spinel MgV2O4 (space group Fd-3m)
functional: PET-OMat-S (machine-learned potential)
remark: not the ground state
volume: 11.3 Å³ per atom
experiment: volume = 10.66 Å³/atom (diffraction)

Mg1 O3 Sn1 (space group R3c, rhombohedral), Sn antisite on the Mg site
functional: r2SCAN with HSE06 band edges
remark: further charges may be stable
unpaired electrons (charge +2): 0.00
unpaired electrons (charge +1): 1

RhTeCl (space group C2/m), at 300 K
functional: r2SCAN+rVV10
median speed (heat carriers along the best direction): 1.8 km/s
median lifetime (heat carriers along the best direction): 16 ps

RbKPb2S3 (space group Cm)
functional: PET-MAD-S 1.6+D3(BJ) (machine-learned potential)
highest zone-centre vibration of the computed cell: 283.6 cm⁻¹

Ga5 Mg4 Zn2 (space group P2/m, monoclinic)
functional: DFT (r2SCAN)
resistivity times mean free path along worst axis: 11.8 ×10⁻¹⁶ Ω m²

Pb1 Si1 Ta4 V6 (space group P$\bar{3}$m1, trigonal)
functional: MS2
remark: doubtful: it includes the strain energy of another functional's geometry
energy of formation: -0.08 eV per atom

FeNbO4 (space group C2/m)
functional: GW (G0W0@r2SCAN)
theoretical least direct gap: 3.22 eV
theoretical band gap with spin-orbit coupling: 3.10 eV
quasiparticle weight at valence top: 0.71
quasiparticle weight at conduction bottom: 0.66
experiment: FeNbO4 (alloy, Pbcn): band gap = 2.08 eV (photoelectrochemical spectral response)

P3121 BiPO4(10-10) on Fm-3m MgO(100)
functional: r2SCAN+rVV10
shortest distance across: 1.98 Å

ZnMnGa4Se8 (space group C2), at 300 K
functional: r2SCAN+rVV10
frequency below which heat is carried in 100 nm grains (50%): 47 cm-1
frequency below which heat is carried in 100 nm grains (90%): 89 cm-1

Am2 Be2 O7 Si1 (space group P$\bar{4}$2$_{1}$m, tetragonal)
functional: r2SCAN shifted to the HSE06 gap
refractive index at 589 nm (across c): 1.93
refractive index at 589 nm (along c): 1.85

LuSi/Si(111) interface, with interfacial Y
functional: DFT (r2SCAN)
interface energy: 0.31 J/m²

K2Hg(SeO3)2 (space group R-3m)
functional: DFT (r2SCAN)
field gradient Vzz (K): 0.091 ×10²¹ V/m²
field gradient's asymmetry (K): 0.00
quadrupole coupling size (K): 0.132 MHz
highest NQR line (K): 0.066 MHz
field gradient Vzz (Se): -33.4 ×10²¹ V/m²
field gradient's asymmetry (Se): 0.00

Ba1 Mg2 Sb2 (space group P$\bar{3}$m1, trigonal)
functional: r2SCAN + spin-orbit coupling
valence split off energy: 0.64 eV
valence spin splitting: 0.00 meV
valence spin splitting coefficient α: 0.00 eV Å
conduction spin splitting: 0.00 meV
conduction spin splitting coefficient α: 0.00 eV Å

P2 Rh1 (space group Pnnm, orthorhombic)
functional: DFT (r2SCAN)
unscreened plasma energy of free electrons: 3.65 eV
least unscreened plasma energy over polarisations: 3.09 eV
lowest plasmon: 0.98 eV
interband onset: 1.23 eV
width of clear window above plasmon: 0.24 eV
sunlight absorbed by an opaque piece: 59 %

Bi1 F1 S1 (space group P6$_{3}$mc, hexagonal)
functional: DFT (r2SCAN)
energy above hull: 61 meV/atom
cohesive energy: 3.38 eV/atom
density: 6.61 g/cm³
formation energy with spin-orbit coupling: -1.204 eV/atom

Ca2 O6 Ti1 V1 (space group P2$_{1}$/c, monoclinic)
functional: r2SCAN+U shifted to the HSE06 gap
refractive index at 589 nm (at 11° from a): 2.47
refractive index at 589 nm (along b): 2.53
refractive index at 589 nm (at 46° from c): 2.61

O5 Pa1 V1 (space group Pbcm, orthorhombic)
functional: hybrid DFT (HSE06)
energy of formation: -3.09 eV per atom

Cs2PtH6 (space group Fm-3m)
functional: DFT (r2SCAN)
energy above hull: 0.0 meV/atom
cohesive energy: 2.82 eV/atom
density: 4.29 g/cm³
formation energy with spin-orbit coupling: -0.479 eV/atom

Ba1 F1 La1 S2 (space group P4/nmm, tetragonal)
functional: r2SCAN+rVV10
theoretical least direct gap: 0.77 eV

S1 Te5 (space group C2, monoclinic), temperature: 300, bands: hse06, carriers: holes, doping: 19
functional: perturbation theory (r2SCAN)
electronic permittivity, as AMSET was given it: 21.2

Al1 Ga2 Ti1 (space group I$\bar{4}$m2, tetragonal)
functional: DFT (PBEsol)
energy of formation: -0.46 eV per atom

zircon-type HfSiO$_{4}$, defect pair of Y incorporated on the Hf sublattice and La incorporated on the Hf sublattice
functional: hybrid DFT (HSE06)
remark: a lower state of La_Hf–Y_Hf(+1) may be missing
transition level above valence band (+1/0): 0.24 eV
transition level below conduction band (+1/0): 7.00 eV

Ir1 Nb1 Si1 (space group F$\bar{4}$3m, cubic)
functional: DFT-LDA
energy of formation: -0.72 eV per atom

YBO2Se (space group Cmc21), O vacancy
functional: DD-RSH-CAM
transition level above valence band (0/-1): 4.07 eV
transition level below conduction band (0/-1): 0.25 eV

pyrite-type SiN$_{2}$, +1% strain applied along the [111] axis
functional: N12
lowest optical phonon at the zone centre (negative if imaginary): 414.2 cm⁻¹
mean electronic relative permittivity: 5.429
long-wavelength refractive index (mean over directions): 2.330
birefringence (extraordinary less ordinary index): 0.015

Ca2Hf3S8 (space group C2/m)
functional: DFT (r2SCAN)
field gradient Vzz (Ca): -1.93 ×10²¹ V/m²
field gradient's asymmetry (Ca): 0.51
quadrupole coupling size (Ca): 1.90 MHz
highest NQR line (Ca): 0.397 MHz

Hf1 O6 Pb2 Zr1 (space group P4/mmm, tetragonal)
functional: DFT (r2SCAN)
volume: 14.2 Å³ per atom

Ba3PbI2 (space group C2/c)
functional: r2SCAN+rVV10
energy of formation: -1.44 eV per atom

Cr1 Cs3 O4 (space group C2, monoclinic)
functional: r2SCAN+U
effective density of valence states at 300 K: 1.8e+20 per cm³
distance to the next valence band of its spin: 2.44 eV
distance to the valence top of the other spin: 2.44 eV

Co1 Zn11 Zr1 (space group C2/m, monoclinic)
functional: DFT (r2SCAN)
site moments (Zr): 0.06 μB
site moments (Co): 1.25 μB

Mg6TiO8 (space group Fm-3m)
functional: r2SCAN+rVV10
density: 3.60 g/cm³
energy above competing phases: 35 meV/atom
cohesive energy: 5.65 eV/atom

Cr1 Cs2 Fe1 S4 (space group Fddd, orthorhombic)
functional: r2SCAN+rVV10
electron mass (along a): 1.6 m_e
electron mass (along b): 2.1 m_e